Calculated properties

Calculations on the yttrium bismuth oxide Y2BiO2 (I4/mmm) with DFT-LDA yield a mean atomic volume of 18.9 Å^3/atom.

With r2SCAN meta-GGA, we obtain for Sc5TiIr6 intermetallic (Immm) a mean atomic volume of 16.3 Å^3/atom.

With r2SCAN meta-GGA, we obtain for NaVO2F2 (P2/c) a mean atomic volume of 12.2 Å^3/atom. Measurements on NaVO2F2 (P21) find a volume of 12.96 Å³/atom (diffraction).

Calculations on Sc4RuCo2Zn intermetallic (R-3m) with DFT (PBEsol) yield a mean atomic volume of 15.7 Å^3/atom.

With r2SCAN meta-GGA, we obtain for AgHg2InS4 (I-42m) a mean atomic volume of 25.3 Å^3/atom.

With r2SCAN meta-GGA, we obtain for the sodium hafnium tin sulfide Na2HfSnS4 (P2/m) a mean atomic volume of 21.9 Å^3/atom.

With r2SCAN meta-GGA, we obtain for Ba2MgSn6 intermetallic (P-3m1) a mean atomic volume of 30.4 Å^3/atom.

Calculations on Nb4ZrFe5 intermetallic (P4/mmm) (at 6 GPa) with r2SCAN meta-GGA yield a mean atomic volume of 14.4 Å^3/atom.

Calculations on MgZn4Se3Te2 (R3m) (+2% biaxial strain in the (0001) plane) with DFT-LDA yield a mean atomic volume of 25.6 Å^3/atom.

With r2SCAN meta-GGA, we obtain for Mo2Co3Rh3 (Amm2) a mean atomic volume of 13.0 Å^3/atom.

Calculations on Mg3Co2Ga intermetallic (P4/mmm) with r2SCAN meta-GGA (remark: doubtful: it relaxed to a cell whose proportions differ from the given one's by over 8%) yield a mean atomic volume of 16.1 Å^3/atom.

Calculations on C9H11CdCl2NO6 (P-1) with r2SCAN+rVV10 yield a mean atomic volume of 10.6 Å^3/atom. When it is measured, the volume is 11.44 Å³/atom (300 K, diffraction).

Calculations on SrAlRuO6 (P312) with r2SCAN meta-GGA yield a mean atomic volume of 13.0 Å^3/atom.

With PET-MAD-S 1.6 (machine-learned potential), we obtain for WRh5 intermetallic (Amm2) a mean atomic volume of 14.0 Å^3/atom.

With r2SCAN meta-GGA, we obtain for V2Pd5Pt intermetallic (Pbam) a mean atomic volume of 14.6 Å^3/atom.

With DFT (PBEsol), we obtain for the sodium gallium iodide Na2GaI3 (Immm) a mean atomic volume of 33.2 Å^3/atom.

Calculations on Y6Al2SiS14 (P3) with r2SCAN meta-GGA yield a mean atomic volume of 21.0 Å^3/atom.

With rMS-RPBEl, we obtain for WMn2Al intermetallic (P4/mmm) a mean atomic volume of 12.8 Å^3/atom.

With r2SCAN meta-GGA, we obtain for the cesium gallium chloride Cs2GaCl5 (I4mm) a mean atomic volume of 34.7 Å^3/atom.

Calculations on the magnesium zinc selenide MgZnSe2 (R3m) (+1.6% biaxial strain in the (10-10) plane) with DFT (PBEsol) yield a mean atomic volume of 24.6 Å^3/atom.

With r2SCAN meta-GGA, we obtain for BaHOBr (P63mc) a mean atomic volume of 23.8 Å^3/atom.

With r2SCAN meta-GGA, we obtain for WReB4 (Pmma) a mean atomic volume of 9.3 Å^3/atom.

Calculations on the lanthanum gold silicide La3AuSi3 (Imm2) with r2SCAN meta-GGA yield a mean atomic volume of 25.0 Å^3/atom.

Calculations on W2NbAl (P42/mmc) with TM yield a mean atomic volume of 15.8 Å^3/atom.

Calculations on Ti3Ir3Al2 intermetallic (P4/mmm) with r2SCAN meta-GGA yield a mean atomic volume of 15.0 Å^3/atom.

Calculations on Ba2MgAsP (Cmc2_1) with r2SCAN meta-GGA yield a mean atomic volume of 31.7 Å^3/atom.

With r2SCAN+SOC, we obtain for YZn2Ga2 (I4/mmm) (at 4.5 GPa) a mean atomic volume of 17.1 Å^3/atom.

With r2SCAN meta-GGA, we obtain for the rubidium lanthanum plutonium oxide Rb2LaPuO6 (Fm-3m) a mean atomic volume of 17.1 Å^3/atom.

Calculations on Ba2Sr5B4S13 (C2/c) with r2SCAN meta-GGA yield a mean atomic volume of 23.9 Å^3/atom.

With r2SCAN+rVV10, we obtain for In2V2Te5 (Cmcm) a mean atomic volume of 27.2 Å^3/atom.

Calculations on BaMgO2 (Cmcm) with r2SCAN meta-GGA yield a mean atomic volume of 15.7 Å^3/atom.

Calculations on 8H-silicon carbide (P6_3mc) (-0.8% biaxial strain in the (11-20) plane) with CHGNet 0.3.0 (machine-learned potential) yield a mean atomic volume of 10.4 Å^3/atom. In the lab, unstrained SiC (8-layer polytype, P63mc) shows a volume of 10.34 Å³/atom (diffraction).